* SiSSe in C2/m, at 3 GPa: r2SCAN+D3(BJ) lowest zone-center optical phonon frequency (negative if imaginary) 91.36 cm-1
* Pu3Co in Cmcm: DFT (r2SCAN) bulk modulus B_0 46 GPa
* CaIn2P2 in P6_3/mmc: r2SCAN shifted to the HSE06 gap calculated excess of the optical onset over the energy gap 0.38 eV, lowest photon energy with direct absorption coefficient α_dir ≥ 10 μm⁻¹ 2.67 eV, direct contribution to the absorption coefficient at 589 nm 2.8 per μm, ideal PCE at 0.5 μm absorber thickness (direct transitions only) 22.1 %
* 30.7In2O3·40.5SnO2·28.8SiO2 glass: r2SCAN+rVV10 (remark: a learned potential made the glass; this method failed its lab check; its conductivities tend to be low) κ_AF(600 K) 0.762 W/m·K
* BiFeO3 in R3m, Bi 4f7/2 core level: hybrid DFT (HSE06) binding energy with respect to the top of the valence band 155.28 eV
* L12 Ni3Sn: hybrid DFT (HSE06) calculated E_gap 0.00 eV; vs observed: Ni3Sn (P63/mmc): band gap = 0 eV (a metal, no gap)
* Dy2O3 in Ia-3, positive charge carriers (holes): r2SCAN+SOC (remark: The holes are so heavy that they may hop rather than move in bands, which the calculation assumes) (S²σ/τ)_max at T = 300 K 13 ×10¹⁰ W/(m K² s), (S²σ/τ)_max at T = 600 K 15 ×10¹⁰ W/(m K² s), (S²σ/τ)_max at T = 900 K 16 ×10¹⁰ W/(m K² s)
* Ba4SiGe3O12 in P1: MACE-MPA-0 (machine-learned potential) formation energy per atom -2.61 eV/atom
* TiV3O9 in Cc: r2SCAN+U and HSE06 C11 67.3 GPa, C12 28.0 GPa, C13 11.6 GPa, C22 93.5 GPa, C23 36.9 GPa, C33 73.9 GPa
* ScNbRh4 in F-43m: hybrid DFT (HSE06) bulk modulus B_0 226 GPa
* Ta2VN5 in P2_1/c: r2SCAN+rVV10 formation energy per atom -1.13 eV/atom
* LiCl2 in P-1: r2SCAN+SOC SOC-induced valence-band spin splitting 0.00 meV, spin-splitting parameter α of the valence band 0.00 eV Å, conduction-band spin splitting 0.00 meV, spin-splitting strength α in the conduction band 0.00 eV Å
* LaAg4In8 in I4/mmm: DFT (r2SCAN) CIELAB lightness 88, CIELAB red-green coordinate a* 0.00, yellowness (b*) 1, C* (CIELAB color) 1
* LaMgPd2P2 in P-3m1: DFT (r2SCAN) superconducting energy gap 0.32 meV, spread in the pairing gap Δ 77 %, λ_L 67 nm, SC coherence length (ξ) 200 nm, phonon-enhanced Sommerfeld coefficient 9.2 mJ/(K² mol of formula units), total DOS at the Fermi level (both spins) 0.39 per eV per atom
* Y4CI5 in C2/m: r2SCAN+rVV10 zz component of the C electric-field-gradient tensor in its principal axis system -1.03 ×10²¹ V/m², η of the EFG at C 0.23
* Ta2TiAl9 in Fmmm: optB88-vdW cell volume per atom 15.9 Å^3/atom
* Nb2Ru3Si2 in R3m, holes: HSE06+SOC S at carrier concentration 1e+18 cm⁻³ and T = 900 K -85 μV/K, S at carrier concentration 1e+19 cm⁻³ and T = 900 K 414 μV/K, S at carrier concentration 1e+20 cm⁻³ and T = 900 K 345 μV/K, S at carrier concentration 1e+21 cm⁻³ and T = 900 K 182 μV/K
* NaCuBi2O2S2 in P-4m2: r2SCAN+D3(BJ) density ρ 7.421 g/cc, mean nearest-neighbour distance 2.418 Å, a-axis length 3.938 Å, c lattice constant 8.666 Å, average distance from the Na site to its 8 nearest neighbors 2.647 Å
* chalcopyrite ZnSiSb2, substitutional Li impurity at the Zn site, growth conditions giving the lowest defect formation energy: r2SCAN+rVV10 with HSE06 band edges ΔH_f (E_F = E_VBM + E_g/2) 0.51 eV
* CaY2O4 in Fd-3m: DFT (r2SCAN) calcium phonon band centre 220 cm-1, yttrium phonon band centre 197 cm-1, oxygen phonon band centre 386 cm-1
* Sc3MgGa2 in P-3m1: DFT (r2SCAN) G-modulus 39.4 GPa, Young modulus 100 GPa, Poisson's ratio ν 0.27, density ρ 4.20 g/cc, bulk modulus −V(∂P/∂V) 72.4 GPa, A^U 3.4
* CdAlCl4 in P-1: r2SCAN+rVV10 average QTAIM atomic volume of Cd 24.3 Å^3, average QTAIM atomic volume of Al 4.5 Å^3, average QTAIM atomic volume of Cl 32.7 Å^3
* Ti2GeWN6 in R-3m: DFT (r2SCAN) formation energy per atom -0.58 eV/atom
* Ba4Sn3Ge9 in Cm, +0.8% axial strain in the [001] direction: PET-OMat-S (machine-learned potential) energy difference ΔE with respect to the unstrained lattice 0.283 meV per atom, axial stress under uniaxial loading (tensile positive) 0.427 GPa
* Co2PdPt6 in C2/m: DFT (r2SCAN) saturation magnetisation μ_0M_s 0.58 T, spin polarization ratio at the Fermi level -41 %
* SrNiPN in P4/nmm: DFT (r2SCAN) CIELAB lightness 54, CIELAB red-green coordinate a* -5, yellowness (b*) -6, C* (CIELAB color) 8
* Tb2BiO2 in I4/mmm: DFT (r2SCAN) modulus of the oxygen nuclear quadrupole coupling e²Qq/h 0.614 MHz, max. NQR freq. (O) 0.184 MHz
* cubic RbBH4 in F-43m: r2SCAN+rVV10 isotropic modulus of rigidity 9.49 GPa, E_iso 23.8 GPa, isotropic transverse contraction ratio 0.253, elastic constant C11 40.5 GPa, elastic constant C12 3.8 GPa, elastic constant C13 3.8 GPa
* LaGaTeO6 in P-31c: DFT (r2SCAN) largest ω_LO among the polar modes 739 cm-1
* ottemannite Sn2S3 in Pnma: PBE+D3 cell volume per atom 23.0 Å^3/atom; vs observed: volume = 23.28 Å³/atom (diffraction)
* Eu3Bi4S9 in Pnma: r2SCAN+rVV10 Eu spin moment magnitude (with SOC) 6.73 μB, total spin mag. moment incl. SO coupling 20.45 μB per formula unit
* InAl3Te4 in P63mc, electrons: r2SCAN+SOC (remark: The undoped crystal's own electrons and holes change the coefficient by 10 μV/K or more up to 10¹⁸ per cm³ at 900 K, and the second set's often at heavier doping and lower temperature too. Those values hang on the gap, and on giving electrons and holes the same relaxation time. r2SCAN usually makes a gap too narrow. HSE06 gives these bands a gap of 1.27 eV) S at carrier concentration 1e+18 cm⁻³ and T = 900 K -624 μV/K, S at carrier concentration 1e+19 cm⁻³ and T = 900 K -496 μV/K, S at carrier concentration 1e+20 cm⁻³ and T = 900 K -302 μV/K, S at carrier concentration 1e+21 cm⁻³ and T = 900 K -126 μV/K